DFT results

Within HSE06 with spin–orbit coupling, In0.1875Al0.125Ga0.6875As/Al0.375Ga0.625As0.8125P0.1875 on GaAs(001) is found to have a conduction band offset E$_c$(Al$_{0.375}$Ga$_{0.625}$As$_{0.8125}$P$_{0.1875}$) − E$_c$(In$_{0.1875}$Al$_{0.125}$Ga$_{0.6875}$As) of 0.369 eV, a valence band offset E$_v$(In$_{0.1875}$Al$_{0.125}$Ga$_{0.6875}$As) − E$_v$(Al$_{0.375}$Ga$_{0.625}$As$_{0.8125}$P$_{0.1875}$) of 0.286 eV, a calculated E$_g$(In$_{0.1875}$Al$_{0.125}$Ga$_{0.6875}$As) of 1.23 eV and a calculated E$_g$(Al$_{0.375}$Ga$_{0.625}$As$_{0.8125}$P$_{0.1875}$) of 1.88 eV.
Within r2SCAN meta-GGA, an orthorhombic HfZr$_3$N(001) slab (Pmn2$_1$) (outermost layer N, subsurface HfZr$_3$) is found to have a work function Φ of 4.30 eV.
rhombohedral YB (R$\bar{3}$m) was studied in r2SCAN+rVV10, where its optical reflectivity R at 450 nm equals 29 %, its optical reflectivity R at 550 nm equals 40 %, its optical reflectivity R at 633 nm equals 48 % and its optical reflectivity R at 650 nm equals 49 %.
orthorhombic NH$_4$V(HPO$_3$)$_2$ (Cmc2$_1$) was studied in r2SCAN+U+rVV10, where its conduction-band effective mass equals 19.00 m_e.
Within HSE06 hybrid DFT, tetragonal KBaAgVSe$_4$ (I$\bar{4}$) is found to have a maximum spin magnetic moment on a single atom of 1.111 μB.
Within r2SCAN meta-GGA, CeSi (Pnma) is found to have an optical reflectivity R at 450 nm of 46 %, an optical reflectivity R at 550 nm of 44 %, an optical reflectivity R at 633 nm of 44 % and an optical reflectivity R at 650 nm of 44 %.
Within HSE06 with spin–orbit coupling, n-type carriers in orthorhombic GaSbS$_3$ (Pnma) is found to have a Seebeck coefficient at 300 K and a carrier concentration of 1e+18 cm⁻³ of -434 uV/K, a Seebeck coefficient at 300 K and a carrier concentration of 1e+19 cm⁻³ of -242 uV/K, a Seebeck coefficient at 300 K and a carrier concentration of 1e+20 cm⁻³ of -90 uV/K and a Seebeck coefficient at 300 K and a carrier concentration of 1e+21 cm⁻³ of -30 uV/K.
orthorhombic ZnV$_3$O$_8$ (Iba2) (at 600 K) was studied in r2SCAN+U, where its cubic anharmonicity of the forces at classical thermal amplitudes as a percentage of the harmonic term equals 21, its percent 4-phonon contribution to τ⁻¹ of heat-carrying phonons equals 24 and its tunnelling contribution as a percentage of thermal conductivity equals 59.
Within a hybrid's calculation of manganese's light (HSE06 ΔSCF on r2SCAN+U's structure, scaled to measurement), ZnBeF4 (I41/amd) is found to have a Mn²⁺ emission energy of 2.45 eV.
triclinic C$_9$H$_{10}$ClCuNO$_3$P (P$\bar{1}$) was studied in r2SCAN+rVV10, where its formation energy per atom equals -0.28 eV atom⁻¹.
Within r2SCAN meta-GGA, tetragonal Y$_2$InAl (P4/mmm) is found to have a width of the hyperbolic region of 0.00 eV and a mean imaginary part of the interband dielectric function from 800 to 2500 nm of 27.
rhombohedral AgGePSe (R3m) was studied in r2SCAN meta-GGA, where its volume per atom equals 22.9 Å³ per atom.
hexagonal Hf$_3$Ni$_2$AuZn$_3$ (P$\bar{6}$2m) was studied in r2SCAN meta-GGA, where its occupation n_5d per Hf atom equals 3.4, its centre of gravity of the occupied Hf 5d states with respect to the Fermi energy equals -2.38 eV, its occupation n_3d per Ni atom equals 8.8, its centre of gravity of the occupied Ni 3d states with respect to the Fermi energy equals -2.33 eV, its occupation n_5d per Au atom equals 9.6 and its centre of gravity of the occupied Au 5d states with respect to the Fermi energy equals -5.59 eV.
monoclinic CrNp$_8$S$_{17}$ (C2/m) was studied in r2SCAN meta-GGA, where its nearest-neighbour Cr–S distance equals 2.34 Å and its nearest-neighbour Np–S distance equals 2.72 Å.
Within r2SCAN meta-GGA, orthorhombic HfCoNiPt (Pmmm) is found to have an EFG asymmetry parameter η at the Hf site of 0.09, an EFG V$_{zz}$ (Co) of -3.39 ×10²¹ V/m² and an EFG asymmetry parameter η at the Co site of 0.51.
Within r2SCAN+rVV10, triclinic C$_9$H$_{14}$BrCl$_3$ (P$\bar{1}$) is found to have an average Bader volume of C of 7.7 Å^3, an average Bader volume of H of 6.2 Å^3, an average Bader volume of Br of 36.2 Å^3 and an average Bader volume of Cl of 27.7 Å^3.
orthorhombic Hf$_4$Fe$_3$Co (Pmmm) was studied in PET-OMat-S (machine-learned potential), where its G$_H$ equals 69.89 GPa, its E$_{Hill}$ equals 183.2 GPa, its Poisson's ratio (Voigt–Reuss–Hill average) equals 0.311, its longitudinal wave velocity of the polycrystalline aggregate equals 4.490 km/s, its transverse sound velocity v$_t$ of the polycrystalline aggregate equals 2.353 km/s and its Debye temperature from elastic wave velocities equals 314.5 K.
Within r2SCAN meta-GGA, rhombohedral ZrNi$_9$In$_2$ (R$\bar{3}$m) is found to have a Fermi-level DOS projected onto Zr 4d orbitals (per eV per Zr atom) of 0.49, a Fermi-level DOS projected onto Ni 3d orbitals (per eV per Ni atom) of 0.81, a Fermi-level DOS projected onto In 5s orbitals (per eV per In atom) of 0.14 and a Fermi-level DOS projected onto In 5p orbitals (per eV per In atom) of 0.26.
Within r2SCAN+rVV10, KC6O3NH2Cl2 (P-1) is found to have a magnitude of C$_Q$(N) of 1.03 MHz and a frequency of the uppermost N NQR line of 1.02 MHz.
Within r2SCAN meta-GGA, orthorhombic Ti$_2$Ni$_3$P$_3$ (Pnma) is found to have a volumetric mass density of 5.96 g/cm³, an energy above the convex hull of competing phases of -1 meV/atom, a crystal binding energy relative to isolated atoms of 5.17 eV atom⁻¹ and a D(E$_F$) of 0.52 per eV per atom.
Within r2SCAN+U, triclinic RbAg$_2$FeF$_8$ (P$\bar{1}$) is found to have a net magnetization of 0.00 μ_B/atom.
trigonal TiMoSSe$_3$ (P3m1) was studied in BEEF-vdW, where its average DOS within approximately ±0.2 eV of the Fermi level equals 0.337 states/eV per atom.
Within r2SCAN meta-GGA, SrIr2GaSi (P4/nmm) is found to have an EFG V$_{zz}$ (Sr) of 3.15 ×10²¹ V/m², an EFG asymmetry parameter η at the Sr site of 0.00, a magnitude of C$_Q$(Sr) of 23.2 MHz, a frequency of the uppermost Sr NQR line of 3.87 MHz, an EFG V$_{zz}$ (Ga) of -1.81 ×10²¹ V/m² and an EFG asymmetry parameter η at the Ga site of 0.00.
rhombohedral La$_3$Cu$_3$BiAs$_3$ (R3c) was studied in HSE06 hybrid DFT, where its calculated band gap E$_g$ equals 0.49 eV.